First-principles data

* Cs2SrMgH6 (space group Fm-3m): r²SCAN density 3.49 g/cm3, energy relative to competing phases 32 meV atom⁻¹, cohesion energy 2.29 eV/atom
* GdRh5Cd3B (space group P2/m): r²SCAN V/N 16 Å^3/atom
* rutile IrO2, -2.25% biaxial strain in the (100) plane: PBEsol bulk resistivity at room temperature 8 μΩ-cm; vs expt.: unstrained IrO2 (P42/mnm): resistivity = 30 μΩ cm (295 K)
* NaCuSb2S4 (space group Pmn21): r2SCAN+rVV10 ΔE_f -0.5 eV/atom
* BAlN2 (space group R3m): PBEsol stiffness matrix element C33 673.4 GPa, stiffness matrix element C44 120.4 GPa, ν (Hill average) 0.264, Vickers hardness H_V from an empirical formula 21.37 GPa, longitudinal sound velocity v_l (polycrystalline) 11.51 km s⁻¹, shear sound speed (polycrystalline) 6.517 km s⁻¹
* BN (space group F-43m), +2% biaxial strain in the (110) plane: PBEsol density 3.388 g/cm3, average distance from each atom to its closest neighbor 1.569 angstrom, minimum first-shell coordination distance d_min of B 1.569 angstrom, longest center-to-vertex distance in the B coordination polyhedron 1.593 angstrom, ε_⊥ (normal to the (110) plane) -0.416 %; vs expt.: unstrained BN (zincblende, F-43m): density = 3.49 g/cm³ (ceramic, sintered compact)
* Ag3Cu2NiSn2 (space group Pmm2): MACE-MPA-0 (machine-learned potential) lowest zone-center optical phonon frequency (negative if imaginary) 23.99 cm⁻¹
* Fe3Ga2Ge3 (space group P-4n2): LDA density 8.58 g/cm3
* ErRh3B2 (space group P6/mmm): PBE density 10.47 g/cm3, energy relative to competing phases 0 meV atom⁻¹, DOS at E_F 0.38 per eV per atom
* RhCdPb (space group Pnma): r²SCAN density 11.45 g/cm3, energy relative to competing phases 56 meV atom⁻¹, cohesion energy 3.21 eV/atom, DOS at E_F 0.44 per eV per atom
* rock-salt CsCl (space group Fm-3m): LDA (remark: without LO-TO splitting) highest Γ-point phonon frequency 114 cm⁻¹; vs expt.: CsCl (Pm-3m): highest zone-centre phonon = 101 cm⁻¹ (film, far-infrared transmission)
* PbS (space group I4/m): r²SCAN V/N 29 Å^3/atom; vs expt.: PbS (Fm-3m): volume = 26.06 Å³/atom (250 K, diffraction)